When orthorhombic CsTbZnSe₃ [Cmcm] is calculated with r²SCAN+rVV10, the cell volume per atom is 29.7 A^3/atom. In the lab, it shows a volume of 29.93 Å³/atom (153 K, diffraction).

When hexagonal VSe [P6₃/mmc] is calculated with GGA-PBEsol (remark: not the ground state), the cell volume per atom is 16.6 A^3/atom. Experiment gives it a volume of 16.59 Å³/atom (diffraction).

When wurtzite AlN [P6₃mc] (biaxially strained by +3% in the (0001) plane) is calculated with MEAM (force field), the cell volume per atom is 10.7 A^3/atom. Experiment gives unstrained AlN (P63mc) a volume of 10.43 Å³/atom (diffraction).

We ran r²SCAN on trigonal Cr₂ReO₆ [P3̄1m] and found that its cell volume per atom is 9.8 A^3/atom. Measurements on Cr2ReO6 (P42/mnm) find a volume of 10.22 Å³/atom (diffraction).

We ran r²SCAN on berlinite (AlPO4) [P3121] and found that its cell volume per atom is 12.9 A^3/atom. As measured, it has a volume of 12.86 Å³/atom (diffraction).

We ran r²SCAN on rhombohedral KNa₂Ag₃As₂ [R3̄m] and found that its cell volume per atom is 24.2 A^3/atom.

We ran GGA-PBEsol on rhombohedral Ba₂N [R3̄m] (biaxially strained by -2.4% in the (0001) plane) and found that its cell volume per atom is 32.0 A^3/atom. Experimentally, unstrained Ba2N (R-3m) has a volume of 35.03 Å³/atom (293 K, diffraction).

When hexagonal TiTaCu₂ [P6̄m2] is calculated with PET-OMAD-S (machine-learned potential), the cell volume per atom is 14.5 A^3/atom.

We ran r²SCAN on trigonal KPt₂Ga [P3̄m1] and found that its cell volume per atom is 26.8 A^3/atom.

We ran GGA-PBEsol on tetragonal ordered In₀.₅Al₀.₅P [P4̄m2] (biaxially strained by +2.4% in the (100) plane) and found that its cell volume per atom is 23.5 A^3/atom.

When cubic BAs [F-43m] (+1.6% uniaxial strain along [001]) is calculated with r²SCAN, the cell volume per atom is 13.8 A^3/atom. Experimentally, unstrained BAs (F-43m) has a volume of 13.63 Å³/atom (diffraction).

When cubic BaIrP [P2₁3] is calculated with GGA-PBE, the cell volume per atom is 23.2 A^3/atom.

When Na3As-type Na₃Sb (biaxially strained by +2% in the (0001) plane) is calculated with PET-OMat-S (machine-learned potential), the cell volume per atom is 31.0 A^3/atom. In the lab, unstrained Na3Sb (P63/mmc) shows a volume of 29.48 Å³/atom (diffraction).

When rhombohedral Y₂C [R3̄m] (+3% uniaxial strain parallel to [0001]) is calculated with GGA-PBE, the cell volume per atom is 23.6 A^3/atom. Measurements on unstrained Y2C (R-3m) find a volume of 22.71 Å³/atom (diffraction).

We ran r²SCAN on monoclinic Fe₂NiPt₂ [C2/m] and found that its cell volume per atom is 13.3 A^3/atom.

When orthorhombic Al₃AsSe₂S [Amm2] is calculated with r²SCAN+rVV10, the cell volume per atom is 23.6 A^3/atom.

When cubic Ca₂IrH₆ [Fm3̄m] is calculated with r²SCAN, the cell volume per atom is 10.5 A^3/atom.

When tetragonal RbAu [P4₂/nmc] is calculated with r²SCAN, the cell volume per atom is 36.7 A^3/atom. As measured, RbAu (Pm-3m) has a volume of 34.41 Å³/atom (293 K, diffraction).

We ran r²SCAN on rhombohedral KIO₃ [R3c] and found that its cell volume per atom is 17.8 A^3/atom. Experimentally, KIO3 (P1) has a volume of 17.78 Å³/atom (diffraction).

We ran MACE-MPA-0 (machine-learned potential) on tetragonal MnFe₂Ni₃ [P4/mmm] and found that its cell volume per atom is 11.5 A^3/atom.

When trigonal RuAgPt₂ [P3m1] is calculated with r²SCAN, the cell volume per atom is 15.3 A^3/atom.

When monoclinic SnO [C2/c] is calculated with optB86b-vdW, the cell volume per atom is 21.2 A^3/atom. Experiment gives SnO (P4/nmm) a volume of 18.13 Å³/atom (296 K, diffraction).

We ran r²SCAN on hexagonal Th₂ReOs₃ [P6₃/mmc] and found that its cell volume per atom is 19.1 A^3/atom.

When tetragonal ordered Cd₀.₅Zn₀.₅S [P4̄m2] is calculated with Stillinger-Weber (force field), the cell volume per atom is 22.2 A^3/atom.